Calculated properties

Crystal & Space group & Case & Functional & Remark & Result & lab value \\
\hline
AgTaF6 & P42/mcm & - & r2SCAN meta-GGA & - & density 5.69 g/cm³; cohesive energy 4.98 eV/atom & - \\
MgP (magnesium phosphide) & Fm-3m, cubic & wavelength: 532, thickness: 10 & DFT (PBEsol) & - & least plasma energy over polarisations 6.21 eV; ratio of the second-greatest to the greatest of the three principal plasma energies 1; width of the clear window above the lowest plasmon 0.00 eV; reflectance at 532 nm 62 %; plasmonic quality −ε1/ε2 at 532 nm 1.54; lightness L* 84 & - \\
Rb₃LuF₆ (rubidium lutetium fluoride) & C2/c, monoclinic & - & r2SCAN meta-GGA & - & magnetic moment 0.0 μB per atom & - \\
TcBe₂ intermetallic & Fd-3m, cubic & - & DFT (PBE) & - & formation energy -0.4 eV per atom & - \\
YRhGeH & P4/nmm, tetragonal & - & anisotropic Eliashberg theory in PBEsol & - & superconducting temperature by anisotropic Eliashberg theory 0.8 K & - \\
T2-MgAl₂C₂ & - & +1.6% biaxial strain in the (11-20) plane & PBE+D3(BJ) & - & electron effective mass 0.36 electron masses & - \\
PbGe₂O₆ & P-31m, trigonal & - & r²SCANh & - & magnetic moment 0.0 μB per atom & - \\
BaZn₂As₂ (barium zinc arsenide) & P-3m1, trigonal & - & r²SCAN+rVV10 & - & magnetic moment 0.0 μB per atom & - \\
SnP₂S₆ & R3, rhombohedral & - & r²SCAN+rVV10 & - & hole mass in the heaviest direction 48.664 mₑ; holes' distance to the next band at their edge 0.12 eV & - \\
BaNb₂O₆ (barium metaniobate) & R3m, rhombohedral & - & r2SCAN meta-GGA & without LO-TO splitting & highest zone-center phonon 901 cm⁻¹ & - \\
KYO₂ (potassium yttrium oxide) & R-3m, rhombohedral & on the lattice of KLaO2 & PET-OMAD-S (machine-learned potential) & - & bulk modulus 45 GPa & - \\
PdP₄ (palladium phosphide) & P2₁/c, monoclinic & - & PBEsol, at 300 K with vibrations & - & volume at 300 K with vibrations by PBEsol 16.52 Å³ per atom & - \\
Hf2CN & R3m & - & r²SCAN+D3(BJ)-ATM & doubtful: it includes the strain energy of another functional's geometry & formation energy -1.1 eV per atom & - \\
beta-cristobalite silica & I-42d, tetragonal & +3% biaxial strain in the (001) plane & HSE06@PBE & - & calculated band gap 7.5 eV & unstrained SiO2 (quartz, P3121): band gap 9.0 eV (approximate) \\
bct indium & - & - & PW91 & - & volume 27 Å³ per atom & volume 25.49 Å³/atom (diffraction) \\
AlBAs₂ & R3m, rhombohedral & -2.25% biaxial strain in the (0001) plane, other dimensions held & DFT (PBEsol) & doubtful: the gap is so narrow that the bands may be crossed or inverted & calculated smallest direct gap 0.718 eV & - \\